- V3Sn (100) on cubic BN (100), fit 2: r2SCAN+rVV10 shortest distance across 2.03 Å
- monoclinic SrGa2Br4 (C2/m, #12): r2SCAN+rVV10 energy above hull 117 meV/atom, cohesive energy 3.28 eV/atom, density 4.13 g/cm³
- orthorhombic SrRuO3 (SRO) (Imma, #74), +2% equibiaxial strain in (010): GGA-PBEsol density of states within about 0.2 eV of the Fermi level 0.503 states/eV per atom, spin polarisation near the Fermi level -17.67 %, largest spin moment on one atom 1.241 μB, energy relative to the unstrained cell 10.12 meV/atom, mean in-plane stress, positive in tension 6.728 GPa; vs experimental value: unstrained SrRuO3 (Pnma): ordered moment = 1.4 μB (for Ru, neutron powder diffraction)
- beta-Ga2O3 (C2/m), interstitial Ti: HSE (remark: further charges may be stable) transition level above valence band (+2/+1) 4.09 eV, transition level below conduction band (+2/+1) 0.12 eV, transition level above valence band (+1/0) 4.18 eV, transition level below conduction band (+1/0) 0.03 eV
- Ti4InSbN2 (P-6m2): r²SCAN quadrupole coupling size (Sb) 263 MHz, highest NQR line (Sb) 78.8 MHz, field gradient Vzz (N) -0.40 ×10²¹ V/m², field gradient's asymmetry (N) 0.00, quadrupole coupling size (N) 0.196 MHz, highest NQR line (N) 0.147 MHz
- Pt9ZnGa2 (P4/mmm): r²SCAN (remark: metallic, and in good metals electrons carry most of the heat) bulk over shear modulus 2.95, longitudinal sound speed 4.36 km/s, transverse sound speed 2.11 km/s, mean sound speed 2.37 km/s, Debye temperature 287 K, minimum lattice thermal conductivity 0.79 W/(m K)
- rhombohedral Sr2Hf7O16 (R-3, #148), mobile holes (h⁺): r2SCAN + SOC Seebeck coefficient at 600 K (doping 1e+18 per cm³) 739 μV/K, Seebeck coefficient at 600 K (doping 1e+19 per cm³) 541 μV/K, Seebeck coefficient at 600 K (doping 1e+20 per cm³) 343 μV/K, Seebeck coefficient at 600 K (doping 1e+21 per cm³) 156 μV/K
- tetragonal MgCu2SiTe4 (I-42m, #121): GGA-PBEsol (remark: doubtful) mean electron mass 0.10 m_e
- rutile (titanium dioxide), magnesium interstitial: DD-RSH-CAM (remark: further charges may be stable) zero phonon line (hole capture at charge +1) 3.32 eV, relaxation energy (hole capture at charge +1) 1.00 eV, mean phonon energy (hole capture at charge +1) 86 meV, lower bound on the Huang Rhys factor (hole capture at charge +1) 11.6, classical barrier to nonradiative capture (hole capture at charge +1) 1.35 eV, emission peak if radiative (hole capture at charge +1) 2.32 eV
- K2RhF6 (P-3m1): r²SCAN electron mass (in the ab plane) 8.8 m_e
- GeN (Cmc21): r²SCAN calculated band gap 1.31 eV
- hexagonal SrSnSi3O9 (P-6c2, #188): r²SCAN electron mass (in the ab plane) 0.54 m_e, electron mass (along c) 0.47 m_e